Simulation summary

Task: estimate the LAK result for trigonal S3 Se5 Sn2 W2 (P3m1) (remark: doubtful: it includes the strain energy of another functional's geometry).
Answer: E_form -0.3 eV per atom

Task: estimate the HSE06 result for orthorhombic O5 P1 W1 (P2_12_12_1).
Answer: calculated band gap 0.9 eV

Task: estimate the r²SCAN+U shifted to the HSE06 gap result for monoclinic Lu1 Mo1 O4 (C2/c).
Answer: index of refraction at 589 nm for light polarized almost perpendicular to the ac-plane 2.35, refractive index nearly perpendicular to (100) at a wavelength of 589 nm 2.37 and refractive index at 589 nm at 3° to the c axis 2.53

Q: What does r²SCAN+rVV10 give for monoclinic Mo2 S8 Ti1 (C2/m)?
A: The theoretical density is 3.623 g cm⁻³, the average nearest-neighbor distance ⟨dNN⟩ is 2.273 Å, the length of lattice vector a is 10.10 Å, the cell parameter along the b axis is 7.069 Å, the unit-cell parameter c is 6.486 Å and the angle β between the conventional lattice vectors a and c is 100.8 degrees.

Task: estimate the r²SCAN result for hexagonal Pt3 Sn2 Sr1 (P6/mmm).
Answer: ρλ along the worst axis 18.0 ×10⁻¹⁶ Ω m²

Task: estimate the PBEsol result for rhombohedral In5 Ni6 Sn1 (R32) (shear strain of +2.25% between the [0001] and [1-100] directions) (remark: without LO-TO splitting).
Answer: highest optical phonon frequency at Γ 235 1/cm

Task: estimate the r²SCAN+rVV10 with HSE06 band edges result for orthorhombic BaZnF4 (010) grown on cubic MgAl2O4 (110).
Answer: barrier height for holes going from BaZnF4 to MgAl2O4 -2.16 eV and barrier height for electrons going from MgAl2O4 to BaZnF4 -2.27 eV

Task: estimate the HSE06 result for a defect pair of a Lu substitutional on Hf and a Sr substitutional on Hf in baddeleyite-type HfO2.
Answer: defect magnetic moment μ in the q = -3 state 0 μ_B

Q: What does HSE06 give for electrons trapped by the film itself in Ga40O60 glass (remark: this method missed its lab check; a learned potential made the glass)?
A: The σ of the vertical level E − EV over sites, q = -2 → -1 is 0.75 eV.

Q: What does r²SCAN give for monoclinic Bi2 O6 W1 (P2/c)?
A: The average volume per atom is 14 Å^3/atom.
Experimentally, Bi2 O6 W1 (Pca21) has a volume of 13.55 Å³/atom (diffraction).

Q: What does r²SCAN+SOC give for positive charge carriers (holes) in vacancy-ordered double perovskite Cs2PdI6 (remark: The undoped crystal's own electrons and holes change the coefficient by 10 μV/K or more up to 10²⁰ per cm³ at 300 K, up to 10²⁰ at 600 K and up to 10²¹ at 900 K, and the second set's often at heavier doping and lower temperature too. Those values, of which some even have their sign reversed, hang on the gap, and on giving electrons and holes the same relaxation time. r2SCAN usually makes a gap too narrow. HSE06 gives these bands a gap of 0.40 eV)?
A: The maximum PF/τ at 300 K with a Seebeck coefficient of at least 100 μV/K in magnitude is 16 ×10¹⁰ W/(m K² s).

Task: estimate the r²SCAN+rVV10 result for monoclinic Ba1 La4 Se5 (C2/m).
Answer: small-sphere absorption in water over the 400–700 nm range 22 μm²/μm³ and small-sphere absorption in water over the 700–1350 nm range 28 μm²/μm³